Within r2SCAN, Na2TcO4 [Fd-3m] is found to have a maximum local moment m_max of 0.47 μB, a μ_0M_s of 0.13 T, a spin polarization ratio at the Fermi energy (absolute value) of 100 % and a FM stabilisation energy against the most favourable competing order of 21 meV per magnetic atom.

Within r2SCAN, GdAu5Cd [I-4m2] is found to have a maximum local moment m_max of 7.10 μB, a μ_0M_s of 0.61 T, a spin polarization ratio at the Fermi energy (absolute value) of 8 % and a FM stabilisation energy against the most favourable competing order of 2 meV per magnetic atom.

trigonal Ca2 H3 [P-3m1] was studied in r²SCAN+rVV10, where its maximum local moment m_max equals 0.04 μB, its μ_0M_s equals 0.09 T and its spin polarization ratio at the Fermi energy (absolute value) equals 37 %.

cubic Co1 Si1 W1 [F-43m] was studied in r²SCAN+rVV10, where its maximum local moment m_max equals 0.51 μB, its μ_0M_s equals 0.24 T, its spin polarization ratio at the Fermi energy (absolute value) equals 85 % and its FM stabilisation energy against the most favourable competing order equals 23 meV per magnetic atom.

InCrO3 [R3c] was studied in r²SCAN+U, where its maximum local moment m_max equals 2.46 μB, its μ_0M_s equals 0.63 T and its FM stabilisation energy against the most favourable competing order equals 0.5 meV per magnetic atom. Experiment gives InCrO3 (Pnma) an ordered moment of 2.5 μB (for Cr, at 1.5 K, by neutron diffraction, on a polycrystal).

Within r²SCAN+U, Cs3NiCl5 [P21/m] is found to have a maximum local moment m_max of 1.67 μB, a μ_0M_s of 0.00 T and a FM stabilisation energy against the most favourable competing order of -5 meV per magnetic atom.

rhombohedral Cs3 F9 Mo2 [R3m] was studied in r2SCAN, where its maximum local moment m_max equals 1.10 μB, its μ_0M_s equals 0.00 T and its FM stabilisation energy against the most favourable competing order equals -223 meV per magnetic atom.

Within r2SCAN, hexagonal Au1 Eu1 Ge1 [P-6m2] is found to have a maximum local moment m_max of 6.78 μB, a μ_0M_s of 0.00 T, a spin polarization ratio at the Fermi energy (absolute value) of 0.0 % and a FM stabilisation energy against the most favourable competing order of -5 meV per magnetic atom.

triclinic Ag1 Cl7 Ta1 [P-1] was studied in r²SCAN+rVV10, where its maximum local moment m_max equals 0.37 μB and its FM stabilisation energy against the most favourable competing order equals -4 meV per magnetic atom.

orthorhombic F4 Mn1 O1 Sr1 [Imma] was studied in r²SCAN+U, where its maximum local moment m_max equals 2.46 μB, its μ_0M_s equals 0.00 T and its FM stabilisation energy against the most favourable competing order equals -11.3 meV per magnetic atom.

tetragonal Co1 F6 K1 Ni1 [P4mm] was studied in r²SCAN+U, where its maximum local moment m_max equals 3.03 μB, its μ_0M_s equals 0.00 T and its FM stabilisation energy against the most favourable competing order equals -121 meV per magnetic atom.

Within PBE, cubic Co2 Mn1 V1 [Fm-3m] is found to have a maximum local moment m_max of 3.00 μB, a μ_0M_s of 1.41 T, a spin polarization ratio at the Fermi energy (absolute value) of 72 % and a FM stabilisation energy against the most favourable competing order of 77 meV per magnetic atom.

Within r2SCAN, rhombohedral Co6 H1 [R-3] is found to have a maximum local moment m_max of 1.79 μB, a μ_0M_s of 1.85 T and a spin polarization ratio at the Fermi energy (absolute value) of 60 %.

trigonal Co4 Li5 O9 [P-3m1] was studied in r²SCAN+U, where its maximum local moment m_max equals 0.81 μB and its spin polarization ratio at the Fermi energy (absolute value) equals 76 %.

monoclinic F1 Fe1 H2 O2 [Cc] was studied in r2SCAN, where its maximum local moment m_max equals 3.91 μB, its μ_0M_s equals 0.00 T and its FM stabilisation energy against the most favourable competing order equals -206 meV per magnetic atom.

Within r2SCAN, Lu5Os3Ir8B2 [P3m1] (remark: the magnetic order is undecided) is found to have a maximum local moment m_max of 0.21 μB, a μ_0M_s of 0.00 T, a spin polarization ratio at the Fermi energy (absolute value) of 0.0 % and a FM stabilisation energy against the most favourable competing order of 0.0 meV per magnetic atom.